Compound & Space group & System & Theory & Remark & Result & expt. \\
\hline
TaFe$_{2}$Ni$_{9}$ & P4/mmm & - & r²SCAN & - & Ta 5d contribution to N(E$_{F}$) in states per eV per Ta atom 0.26; Fe 3d contribution to N(E$_{F}$) in states per eV per Fe atom 0.23; Ni 3d contribution to N(E$_{F}$) in states per eV per Ni atom 0.50 & - \\
YCI & C2/m & - & r2SCAN+D4 & - & formation energy per atom -1.1 eV per atom & - \\
La$_{12}$Ni$_{6}$Ga & Im$\bar{3}$ & - & r²SCAN & - & formation energy per atom -0.3 eV per atom & - \\
PdAs$_{2}$ & Pnnm & - & r2SCAN+rVV10 & - & mean atomic volume 19 Å³/atom & PdAs2 (Pa-3): volume 17.87 Å³/atom (diffraction) \\
MnIr2 & Cm & - & r²SCAN & - & bulk modulus K 252 GPa & - \\
Sc$_{4}$RuRh$_{2}$Sn & R$\bar{3}$m & 99Ru Mössbauer spectrum & r²SCAN & - & ruthenium isomer shift referenced to metallic ruthenium -0.12 mm/s; Ru quadrupole coupling constant 0.26 mm/s; V$_{zz}$(Ru) 3.35 ×10²¹ V/m²; (V$_{xx}$ − V$_{yy}$)/V$_{zz}$ at the Ru site 0.00 & - \\
La$_{2}$PtAs$_{2}$ & P6$_{3}$/mmc & - & PET-OMAD-S (machine-learned potential) & - & mean atomic volume 25 Å³/atom & - \\
C12H12AgN5O5S & P-1, no. 2 & - & r2SCAN+rVV10 & - & mean Bader atomic volume of silver 20.5 Å3; mean Bader atomic volume of carbon 9.6 Å3; mean Bader atomic volume of oxygen 17.1 Å3; mean Bader atomic volume of nitrogen 11.2 Å3; mean Bader atomic volume of hydrogen 4.4 Å3; mean Bader atomic volume of sulfur 24.0 Å3 & - \\
CoPd$_{7}$Si$_{4}$ & P$\bar{6}$2m & double counting: fixed, bands: pbesol, kelvin: 600 & PBEsol+DMFT at 600 K with a fixed double counting & - & relative DMFT spectral weight of the magnetic ions at the poorer gap edge (taken as 0 for no gap or a gap set by a wide band) 0.00 % & - \\
KHgF$_{3}$ & Pm$\bar{3}$m & conduction electrons & r2SCAN + spin-orbit coupling & The undoped crystal's own electrons and holes change the coefficient by 10 μV/K or more up to 10¹⁸ per cm³ at 900 K, and the second set's often at heavier doping and lower temperature too. Those values hang on the gap, and on giving electrons and holes the same relaxation time. r2SCAN usually makes a gap too narrow. HSE06 gives these bands a gap of 2.16 eV & absolute Seebeck coefficient S(T = 900 K) at doping level N = 1e+18 cm⁻³ -435 μV K⁻¹; absolute Seebeck coefficient S(T = 900 K) at doping level N = 1e+19 cm⁻³ -316 μV K⁻¹; absolute Seebeck coefficient S(T = 900 K) at doping level N = 1e+20 cm⁻³ -138 μV K⁻¹ & - \\
BaSrRu2O6 & Imm2 & - & TASK & - & magnetization M 0.4 Bohr magnetons per atom & - \\
Pb$_{0.75}$Mn$_{0.25}$S & Fm$\bar{3}$m & random-alloy phase & HSE & - & theoretical bandgap energy 1.1 eV & - \\